First-principles data

## Si2.25Fe0.75N4 (P63/m), random mixed crystal
DFT (r2SCAN) results
avg. NN spacing (Si–N): 1.74 Å
avg. NN spacing (Fe–N): 1.85 Å

## Ti2GeO6 (P42/mnm), (001) surface, 8.8 Å film
HISS results
surface electron affinity χ: 4.09 eV

## Hg4CdSe5 (mercury cadmium selenide) (I-4m2), (100)-oriented surface
DFT (r2SCAN) results
γ_surf: 0.23 J m-2

## Sr2MnN3 (Cmce), at 300 K
DFT (r2SCAN) results
phonon frequency below which 50% of the heat is carried for a grain size of 100 nm: 71 cm-1
phonon frequency below which 90% of the heat is carried for a grain size of 100 nm: 340 cm-1

## C14H8Se2 (P21/c)
r2SCAN+rVV10 results
mean Bader charge on carbon atoms: -0.09 e
mean Bader charge on hydrogen atoms: 0.05 e
mean Bader charge on selenium atoms: 0.42 e

## Cd2BeO3 (cadmium beryllium oxide) (Cmc21), (110)-oriented surface, top layer O, then Cd, from the bulk band edges
hybrid DFT (HSE06) results
surface electron affinity χ: 3.99 eV

## CaTiN2 (P4/nmm)
DFT (r2SCAN) results
electric field gradient V_zz at Ca: 0.58 ×10²¹ V/m²
asymmetry parameter η of the Ca EFG tensor: 0.00
absolute value of eQV_zz/h at the calcium nucleus: 0.577 MHz
highest NQR transition frequency for Ca: 0.124 MHz
electric field gradient V_zz at Ti: 0.53 ×10²¹ V/m²
asymmetry parameter η of the Ti EFG tensor: 0.00

## TiIrPtZn (I-4m2)
DFT (r2SCAN) results
ρ (I ∥ a) at room temperature: 32 micro-ohm cm
c-axis resistivity at room temperature: 4.2 micro-ohm cm

## TaPSe (Immm)
hybrid DFT (HSE06) results
density of states N(E) averaged over approximately E_F ± 0.2 eV: 0.231 states/eV per atom

## Na2CdSnO4 (sodium cadmium tin oxide) (P2/m)
r2SCAN shifted to the HSE06 gap results
absorption threshold for vertical transitions at α = 1 μm⁻¹: 3.75 eV
theoretical absorption onset energy minus bandgap: 0.94 eV
absorption threshold for vertical transitions at α = 10 μm⁻¹: 4.41 eV
α_direct at λ = 589 nm: 0.00 per μm
η_max of an ideal 0.5 μm thick solar cell (direct transitions only): 1.3 %

## MgAm2VO6 (magnesium americium vanadium oxide) (C2/m)
r2SCAN+U results
total magnetic moment per atom: 1.30 Bohr magnetons per atom

## CrF2 (P21/c)
DFT (PBE) results
volume: 14.0 Å3/atom
observed: volume = 12.96 Å³/atom (diffraction)

## HgGaSeBr (P3m1)
r2SCAN+rVV10 results
basal-plane hole effective mass: 0.60 m_e
hole effective mass along the c axis: 1.0 m_e

## BiNbReO6 (bismuth niobium rhenium oxide) (R3)
hybrid DFT (HSE06) results
heat of formation: -1.77 eV atom⁻¹

## CsCrO3Cl (caesium chlorochromate) (Pnma)
DFT (r2SCAN) results
O 2p PDOS per atom integrated over occupied states: 4.6
O 2p-band center vs. VBM (occupied states): -1.81 eV

## Rb3CrF6 (rubidium chromium fluoride) (Fm-3m)
hybrid DFT (HSE06) results
theoretical band gap E_g: 6.04 eV